Simulation summary

1. TlCl2Br [Cm]: r²SCAN+D3(BJ) (remark: without LO-TO splitting) ω_max(Γ) 242 cm⁻¹
2. SnInAgSe4 [I-4]: r²SCAN+rVV10 (remark: without LO-TO splitting) ω_max(Γ) 239 cm⁻¹
3. akimotoite (MgSiO3) [R-3], sheared by +4.5% between the [11-20] and [0001] axes: HSE06 (remark: without LO-TO splitting) ω_max(Γ) 827 cm⁻¹; vs experiment: unstrained MgSiO3 (R-3): highest zone-centre phonon = 802 cm⁻¹ (powder, 293 K, Raman spectroscopy)
4. In2Zr3Lu [P-3m1], lattice parameters set to HfZr3In2 values: GGA-PBEsol (remark: without LO-TO splitting) ω_max(Γ) 209 cm⁻¹